Task: estimate the r2SCAN with independent particles and HSE06's gap, where absorption reaches 1 per μm result for zircon-type EuVO4 (on the r2SCAN structure).
Answer: theoretical optical gap 3.51 eV

Q: What does r2SCAN+rVV10 with independent particles and HSE06's gap, where absorption reaches 1 per μm give for CsYCdSe3 (Cmcm, #63) (on the r2SCAN+rVV10 structure)?
A: The theoretical optical gap is 3.22 eV.
Experimentally, it has an optical gap of 2.54 eV (for light along the 11.1 Å axis, at an unstated temperature, by optical absorption, on a single crystal).